DFT results

Calculations on CaF4Sr (R-3m, #166) (at T = 300 K) with DFT-r2SCAN yield a κ_ph of 5.2 W/m·K, a monoisotopic lattice thermal conductivity of 5.2 W/m·K, a κ_L at 100 nm grain size of 4.0 W/m·K, a lattice thermal diffusivity of 2.1 mm²/s, a heat capacity at constant volume (C_v) of 2.50 MJ/(m³ K) and a heat-capacity-weighted anharmonic linewidth-to-frequency ratio in percent of 3.3. Experimentally, CaF4Sr (alloy, Fm-3m) has a thermal conductivity of 3.38 W/(m K) (295 K). Calculations on Eu2N2O2Si (P-3m1, #164) with DFT-PBEsol yield a calculated density of 5.946 g/cm³, an avg. NN distance r_NN of 1.986 Å, a lattice parameter a of 3.763 Å, a unit-cell parameter c of 8.930 Å and an average nearest-neighbor distance at the 2-coordinate Si site of 1.609 Å. With r²SCAN, against HSE06's band edges, we obtain for Se_{i} in scheelite-type erbium orthovanadate (remark: 4f levels left out) a donor level below the CBM of 1.51 eV, an acceptor ionization energy of 3.25 eV and a distance of the deepest charge transition level from the closer band edge of 1.89 eV. Calculations on P21/c Sr2B2O5(101) on Pnma ScAlO3(001) with r²SCAN+rVV10 yield a work of separation (WoS) of 1.24 J m⁻², a shortest film–substrate distance of 1.49 Å and an interface dipole of -4.10 eV. With DFT-r2SCAN, we obtain for Ag5O6Pb2 (P-31m, #162) a G of 18.3 GPa, an elastic modulus of 51.9 GPa, a Poisson ratio (ν) of 0.42, a calculated density of 8.80 g/cm³, a bulk modulus of 105 GPa and a universal anisotropy index A^U of 2.6. Calculations on the (11-20) surface of InAl3BAs5 (R3m) (7.9 Å film) with DFT-r2SCAN yield a valence band maximum below the vacuum level of 5.32 eV. With r²SCAN+rVV10 with HSE06 band edges, we obtain for a Li3N(10-10) (P6/mmm)/K2S3(010) (Cmc21) junction a valence band discontinuity ΔE_v (positive if higher in Li3N) of 1.54 eV and a conduction band discontinuity ΔE_c (positive if higher in Li3N) of 1.18 eV. Calculations on CoCO3 (Pnma) with r²SCAN+U yield a G of 51.3 GPa, an elastic modulus of 136 GPa, a Poisson ratio (ν) of 0.32, a calculated density of 4.08 g/cm³, a bulk modulus of 125 GPa and a universal anisotropy index A^U of 0.52. Measurements on CoCO3 (calcite structure, R-3c) find a bulk modulus of 125 GPa (powder, 300 K, high-pressure energy-dispersive XRD). Measurements on CoCO3 (spherocobaltite, R-3c) find a density of 4.1 g/cm³. With SevenNet-l3i5 (machine-learned potential), we obtain for Pd2Sn3 (P63/mmc, #194) an arithmetic mean of the Voigt and Reuss shear moduli of 14.42 GPa, a Young's modulus E in the Hill approximation of 40.74 GPa, a stiffness matrix element C11 of 91.85 GPa, a stiffness matrix element C12 of 69.13 GPa, a stiffness matrix element C13 of 66.90 GPa and a stiffness matrix element C33 of 113.6 GPa. With DFT-r2SCAN, we obtain for Cu4PdPt7 (P-3m1, #164) a size of the spin moment per palladium atom with spin-orbit interaction included of 0.23 Bohr magnetons and a total m_s (with SOC) of 0.36 μB per formula unit. With BEEF-vdW, we obtain for the (11-20) face of MoN2Ta (P-6m2, #187) (5.7 Å thin film) a vacuum work function of 4.06 eV. Calculations on Ca6PtZn5 (Cmmm) with DFT-r2SCAN yield a Re(ε) at 633 nm of -5.8 and an optical dielectric constant (imaginary part, 633 nm) of 4.5. With DFT-r2SCAN, we obtain for AuInLaZn2 (I-4m2, #119) an elastic tensor component C11 of 104 GPa, an elastic tensor component C12 of 62.7 GPa, an elastic tensor component C13 of 74.9 GPa, an elastic tensor component C33 of 112 GPa, an elastic tensor component C44 of 43.1 GPa and an elastic tensor component C66 of 28.1 GPa. With DFT-r2SCAN, we obtain for BMn2Pd6 (P4/mmm, #123) a Fermi-level DOS projected onto Mn 3d orbitals (per eV per Mn atom) of 0.10, a Fermi-level DOS projected onto Pd 4d orbitals (per eV per Pd atom) of 0.11 and a Fermi-level DOS projected onto B 2p orbitals (per eV per B atom) of 0.21. Calculations on GaHfScZn (P4mm, #99) with PET-OMat-S (machine-learned potential) yield an enthalpy of formation of -0.38 eV per atom. With DFT-PBEsol, we obtain for CdBr2 (Fm-3m) a lowest zone-centre optic mode frequency (negative when imaginary) of 57.72 1/cm. Calculations on SFRO (Sr2FeReO6) (C2/m, #12) with r²SCAN+U yield a B_0 of 143 GPa. Calculations on C26H26O8 (P-1, #2) with r²SCAN+rVV10 yield a G of 6.9 GPa, an elastic modulus of 17.6 GPa, a Poisson ratio (ν) of 0.27, a calculated density of 1.44 g/cm³, a bulk modulus of 11.4 GPa and a universal anisotropy index A^U of 1.8. With r²SCAN+U, we obtain for FeGaNiO4 (Imma, #74) a G of 80 GPa and an elastic modulus of 213 GPa. With MACE-MPA-0 (machine-learned potential), we obtain for LaO6SrZr2 (I-42m, #121) a lowest zone-centre optic mode frequency (negative when imaginary) of -102.4 1/cm. With DFT-PBEsol, we obtain for AlAsB2PSb (Cm, #8) a bulk elastic modulus of 101 GPa. With r²SCAN+rVV10, we obtain for Br6NaRb2Y (P21/c, #14) an energy separation ΔE to the next valence band of 0.00 eV. With r²SCAN+rVV10, we obtain for Na5Ce3Te8 (R-3m) a Ce 5d orbital occupancy per atom of 2.1, a Ce 4f orbital occupancy per atom of 1.1, a mean energy of the filled cerium 4f states measured from the Fermi level of -0.58 eV, a Te 5s orbital occupancy per atom of 1.7, a mean energy of the filled tellurium 5s states measured from the Fermi level of -10.05 eV and a Te 5p orbital occupancy per atom of 4.7. With DFT-HSE06, we obtain for Bi2Cs3KNa2 (P3m1, #156) a computed energy gap of 0.54 eV.